Simulation summary

Cr2GeC MAX phase [P63/mmc], double counting: fixed, bands: pbesol, kelvin: 600; PBEsol+DMFT at 600 K with a fixed double counting, paramagnetic; PM-state E_gap (DMFT): 0.0 eV; m*/m_DFT from DMFT: 1.80; γ_DMFT per f.u.: 17.5 mJ/(mol K²); largest screened local moment along one axis from paramagnetic DMFT: 0.75 μB; highest DMFT-calculated instantaneous local moment along the quantization axis: 2.11 μB [experiment: Cr2GeC (Cr2AlC type, P63/mmc): band gap = 0 eV (a metal, no gap), Sommerfeld coefficient = 26.12 mJ/(mol K²) (specific heat)]
skutterudite LaFe₄As₁₂; PBEsol+DMFT at 600 K with a fixed double counting, paramagnetic; PM-state E_gap (DMFT): 0.0 eV; m*/m_DFT from DMFT: 1.33; γ_DMFT per f.u.: 38.6 mJ/(mol K²); highest DMFT-calculated instantaneous local moment along the quantization axis: 1.63 μB; long-lived local magnetic moment (DMFT): 0.31 μB [experiment: band gap = 0 eV (a metal, no gap), Sommerfeld coefficient = 134 mJ/(mol K²) (from fit above the magnetic ordering temperature, specific heat)]
TiFe [Pm3̄m], u: 1.0, j: 0.2, double counting: fixed, bands: r2scan, kelvin: 600; r2SCAN+DMFT at 600 K with U = 1 eV, J = 0.2 eV and a fixed double counting, paramagnetic; PM-state E_gap (DMFT): 0.0 eV; m*/m_DFT from DMFT: 1.00; γ_DMFT per f.u.: 0.8 mJ/(mol K²); largest screened local moment along one axis from paramagnetic DMFT: 0.00 μB; highest DMFT-calculated instantaneous local moment along the quantization axis: 1.48 μB [experiment: TiFe (CsCl type, Pm-3m): band gap = 0 eV (a metal, no gap), Sommerfeld coefficient = 0.18 mJ/(mol K²) (annealed)]
211 MAX phase Ta₂AlC; PBEsol+DMFT at 600 K with a fixed double counting, paramagnetic; PM-state E_gap (DMFT): 0.0 eV; m*/m_DFT from DMFT: 1.06; γ_DMFT per f.u.: 3.3 mJ/(mol K²); highest DMFT-calculated instantaneous local moment along the quantization axis: 1.66 μB; largest screened local moment along one axis from paramagnetic DMFT: 0.04 μB [experiment: band gap = 0 eV (211 MAX phase, a metal, no gap), Sommerfeld coefficient = 7.08 mJ/(mol K²) (211 MAX phase, low-temperature heat capacity)]
MAX-phase Ti₂GeC; r2SCAN+DMFT at 600 K with a fixed double counting, paramagnetic; PM-state E_gap (DMFT): 0.0 eV; m*/m_DFT from DMFT: 1.11; γ_DMFT per f.u.: 4.8 mJ/(mol K²); highest DMFT-calculated instantaneous local moment along the quantization axis: 1.55 μB; largest screened local moment along one axis from paramagnetic DMFT: 0.07 μB [experiment: band gap = 0 eV (a metal, no gap), Sommerfeld coefficient = 4.8 mJ/(mol K²) (MAX phase, low-temperature heat capacity)]
Nb₂AlC MAX phase; PBEsol+DMFT at 600 K with a fixed double counting, paramagnetic; PM-state E_gap (DMFT): 0.0 eV; m*/m_DFT from DMFT: 1.08; γ_DMFT per f.u.: 4.4 mJ/(mol K²); highest DMFT-calculated instantaneous local moment along the quantization axis: 1.70 μB; largest screened local moment along one axis from paramagnetic DMFT: 0.06 μB [experiment: band gap = 0 eV (a metal, no gap), Sommerfeld coefficient = 6 mJ/(mol K²) (MAX phase, low-temperature heat capacity)]
Fe2CuGe2 [Pmma]; PBEsol+DMFT at 600 K with a fixed double counting, paramagnetic; PM-state E_gap (DMFT): 0.0 eV; m*/m_DFT from DMFT: 2.14; γ_DMFT per f.u.: 25.5 mJ/(mol K²); highest DMFT-calculated instantaneous local moment along the quantization axis: 1.98 μB; long-lived local magnetic moment (DMFT): 1.03 μB [experiment: band gap = 0 eV (a metal, no gap), Sommerfeld coefficient = 25.2 mJ/(mol K²) (at a low temperature, from the heat capacity, on a polycrystal)]
1T-NbTe2 [P-3m1]; PBEsol+DMFT at 600 K with a fixed double counting, paramagnetic; PM-state E_gap (DMFT): 0.0 eV; m*/m_DFT from DMFT: 1.14; γ_DMFT per f.u.: 5.9 mJ/(mol K²); DMFT instantaneous local magnetic moment: 1.773 μB; long-lived local magnetic moment (DMFT): 0.23 μB [experiment: NbTe2 (C2/m): Sommerfeld coefficient = 3 mJ/(mol K²); NbTe2 (phase not stated): band gap = 0 eV (metallic, no gap)]
manganese silicide [P2₁/c], double counting: fixed, bands: pbesol, kelvin: 600; PBEsol+DMFT at 600 K with a fixed double counting, paramagnetic; PM-state E_gap (DMFT): 0.0 eV; m*/m_DFT from DMFT: 2.00; γ_DMFT per f.u.: 14.0 mJ/(mol K²); largest screened local moment along one axis from paramagnetic DMFT: 0.90 μB; highest DMFT-calculated instantaneous local moment along the quantization axis: 2.09 μB [experiment: MnSi (B20, P213): Sommerfeld coefficient = 36 mJ/(mol K²) (helical magnetic state); MnSi (P213): band gap = 0 eV (a metal, no gap)]
rutile ruthenium oxide, double counting: following, bands: pbesol, kelvin: 600; PBEsol+DMFT at 600 K with no U on the anions, paramagnetic; PM-state E_gap (DMFT): 0.0 eV; m*/m_DFT from DMFT: 1.20; γ_DMFT per f.u.: 5.1 mJ/(mol K²); largest screened local moment along one axis from paramagnetic DMFT: 0.18 μB; highest DMFT-calculated instantaneous local moment along the quantization axis: 1.51 μB [experiment: RuO2 (P42/mnm): Sommerfeld coefficient = 5.13 mJ/(mol K²) (from 1.1 to 10 K, from the heat capacity, on a single crystal); RuO2 (rutile, P42/mnm): band gap = 0 eV (metallic, no gap)]
Ti₂Co [Fd3̄m]; PBEsol+DMFT at 600 K with a fixed double counting, paramagnetic; PM-state E_gap (DMFT): 0.0 eV; m*/m_DFT from DMFT: 1.22; γ_DMFT per f.u.: 12.4 mJ/(mol K²); highest DMFT-calculated instantaneous local moment along the quantization axis: 1.65 μB; largest screened local moment along one axis from paramagnetic DMFT: 0.19 μB [experiment: band gap = 0 eV (a metal, no gap), Sommerfeld coefficient = 5.85 mJ/(mol K²) (by heat capacity, on a single crystal)]
ReB2-type MnB2 [P63/mmc], double counting: fixed, bands: r2scan, kelvin: 600; r2SCAN+DMFT at 600 K with a fixed double counting, paramagnetic; PM-state E_gap (DMFT): 0.0 eV; m*/m_DFT from DMFT: 1.32; γ_DMFT per f.u.: 2.7 mJ/(mol K²); largest screened local moment along one axis from paramagnetic DMFT: 0.14 μB; highest DMFT-calculated instantaneous local moment along the quantization axis: 1.83 μB [experiment: MnB2 (P6/mmm): band gap = 0 eV (a metal, no gap), Sommerfeld coefficient = 4.44 mJ/(mol K²)]
α-titanium aluminium carbide 312; PBEsol+DMFT at 600 K with a fixed double counting, paramagnetic; PM-state E_gap (DMFT): 0.0 eV; m*/m_DFT from DMFT: 1.11; γ_DMFT per f.u.: 4.6 mJ/(mol K²); DMFT instantaneous local magnetic moment: 1.535 μB; long-lived local magnetic moment (DMFT): 0.07 μB [experiment: band gap = 0 eV (MAX phase, a metal, no gap), Sommerfeld coefficient = 4.5 mJ/(mol K²) (MAX phase, low-temperature heat capacity)]
CoTe2 [P-3m1], double counting: fixed, kelvin: 600; PBEsol+DMFT at 600 K with a fixed double counting, paramagnetic; PM-state E_gap (DMFT): 0.0 eV; m*/m_DFT from DMFT: 1.20; γ_DMFT per f.u.: 3.8 mJ/(mol K²); largest screened local moment along one axis from paramagnetic DMFT: 0.10 μB; highest DMFT-calculated instantaneous local moment along the quantization axis: 1.32 μB [experiment: CoTe2 (Pnnm): band gap = 0 eV (a metal, no gap), Sommerfeld coefficient = 12.45 mJ/(mol K²) (below 7 K, from the heat capacity, on a single crystal)]
413 MAX phase AlTi₄N₃, double counting: fixed, bands: pbesol, kelvin: 600; PBEsol+DMFT at 600 K with a fixed double counting, paramagnetic; PM-state E_gap (DMFT): 0.0 eV; m*/m_DFT from DMFT: 1.18; γ_DMFT per f.u.: 3.0 mJ/(mol K²); largest screened local moment along one axis from paramagnetic DMFT: 0.05 μB; highest DMFT-calculated instantaneous local moment along the quantization axis: 1.55 μB [experiment: AlTi4N3 (P63/mmc): band gap = 0 eV (a metal, no gap), Sommerfeld coefficient = 8.08 mJ/(mol K²)]
filled skutterudite SrFe₄Sb₁₂; PBEsol+DMFT at 600 K with a fixed double counting, paramagnetic; PM-state E_gap (DMFT): 0.0 eV; m*/m_DFT from DMFT: 1.60; γ_DMFT per f.u.: 121.0 mJ/(mol K²); DMFT instantaneous local magnetic moment: 1.76 μB; long-lived local magnetic moment (DMFT): 0.70 μB [experiment: band gap = 0 eV (filled skutterudite, a metal, no gap), Sommerfeld coefficient = 87 mJ/(mol K²) (filled skutterudite, C/T extrapolated to 0 K)]